Simulation summary

RhSbTe [P213] by r²SCAN shifted to the HSE06 gap → n∞ 4.62, high-frequency relative permittivity 21.4, index of refraction at 589 nm 5.33, direct absorption onset at α = 1 μm⁻¹ 1.00 eV, calculated absorption onset relative to the band gap 0.25 eV, direct absorption onset at α = 10 μm⁻¹ 1.36 eV
Hf5Sn3 on InP(001) by r²SCAN with HSE06 band edges (remark: this method failed its lab check) → Schottky barrier height for electrons 0.41 eV, Schottky barrier height for holes 0.93 eV
Ti6GaSb [Pm-3] by r²SCAN → largest local spin moment inside an integration sphere 0.67 μB
ZnS [P3m1], (11-20) surface, ending in ZnS over ZnS, from the bulk band edges by r²SCAN → surface electron affinity 3.61 eV [measured: ZnS (cubic, F-43m): surface electron affinity = 3.9 eV (298 K)]
Y4Sb3Se [Cmmm] by r²SCAN+rVV10 → mean Bader effective charge QB of Y 1.74 e, mean Bader effective charge QB of Sb -1.80 e, mean Bader effective charge QB of Se -1.53 e
Cs2MnF8 [Pnma], (001) surface by HSE06, as a correction to r²SCAN+rVV10 (remark: the crystal distorts in a learned potential) → surface ionization energy (HSE06) 9.22 eV, HSE06 electron affinity of the most stable surface 7.04 eV
(C4H4N2)(C4H4O4) [P-1] by r²SCAN+rVV10 → number of 2p electrons per nitrogen atom in filled states 3.6, DOS-weighted average of E − E_VBM over occupied N 2p states -4.01 eV
Nd4Si2O7S3 [I41/amd] by HSE06 (remark: 4f levels left out) → calculated band-gap energy 3.61 eV
Sn3PS4Cl3 [R3] by r²SCAN+rVV10 → mean Bader basin volume V_Bader of Sn 28.4 Å³, mean Bader basin volume V_Bader of P 10.0 Å³, mean Bader basin volume V_Bader of S 28.9 Å³, mean Bader basin volume V_Bader of Cl 33.5 Å³
KPO3NH3 [P2_1/c] by r²SCAN → modulus of rigidity (G) 16.9 GPa, Young's modulus 43.4 GPa, lateral contraction ratio ν 0.28, ρ 2.08 g cm⁻³, modulus of hydrostatic compression 32.0 GPa, universal anisotropy index A^U 0.58
SrPt4Ge2 [P4_2/mnm] by r²SCAN → formation energy -0.70 eV atom⁻¹
RbAgFeF6 [I-4m2] by HSE06 → formation energy -2.24 eV atom⁻¹
Y2MgGa2 [P4/mbm] by r²SCAN → formation energy -0.64 eV atom⁻¹
ScZr5Ir6 [C2/m] by r²SCAN → electronic density of states N(EF) with SO coupling 0.61 per eV per atom, binding energy per atom relative to free atoms (SOC included) 6.77 eV atom⁻¹
MgGa2Te4 [P-42m], evaluated at temperature T = 600 K by r²SCAN+rVV10 → cutoff frequency for 50% of the phonon heat transport 35 cm⁻¹, cutoff frequency for 90% of the phonon heat transport 77 cm⁻¹
SrUO4 [Pbcm] by r²SCAN shifted to the HSE06 gap → direct absorption onset at α = 1 μm⁻¹ 4.37 eV, calculated absorption onset relative to the band gap 0.33 eV, direct absorption onset at α = 10 μm⁻¹ 4.77 eV, direct contribution to the absorption coefficient at 589 nm 0.00 per μm, ideal PCE at 0.5 μm absorber thickness (direct transitions only) 0.0 %
Rb2SnH5F [I4mm], +2.25% strain applied along the [100] axis by HSE06 → calculated minimum vertical band gap 3.237 eV, median of the energy distribution of optical transitions 8.925 eV, ΔE vs. the undeformed cell 0.420 meV/atom, σ (uniaxial, tension positive) 0.387 GPa
LaFe2Ge [P63/mmc] by PBEsol → elastic stiffness constant C13 45.63 GPa, elastic stiffness constant C33 139.9 GPa, elastic stiffness constant C44 23.80 GPa, maximum spin magnetic moment on a single atom 1.409 μB, Poisson's ratio from the Hill-averaged bulk and shear moduli 0.316, polycrystalline longitudinal elastic wave velocity vl 4.721 km/s
B2 PdCu [Pm-3m] by r²SCAN → modulus of rigidity (G) 49.9 GPa, Young's modulus 137 GPa, lateral contraction ratio ν 0.37, ρ 10.7 g cm⁻³, modulus of hydrostatic compression 174 GPa, universal anisotropy index A^U 5.1
HfSe2S [P21/m] by r²SCAN+rVV10 → exfoliation energy 21.7 meV Å⁻², exfoliation energy E_exf 52 meV/atom, monolayer ionization potential 5.76 eV
La2Zr2O7 [Fd-3m] by r²SCAN → average volume per atom 14.4 Å3/atom [measured: volume = 14.26 Å³/atom (diffraction)]
Cs2BaCd2S4 [C2/m] by SevenNet-0 (machine-learned potential) → incompressibility 23 GPa
PdRh2Te6 [P-31m] by r²SCAN+rVV10 → mean Bader effective charge QB of Pd -0.18 e, mean Bader effective charge QB of Rh -0.21 e, mean Bader effective charge QB of Te 0.10 e
Be3Hg2Se3Te2 [Cm] by LDA (remark: doubtful: the gap is so narrow that the bands may be inverted) → hole effective mass mh* harmonically averaged over directions 0.486 mₑ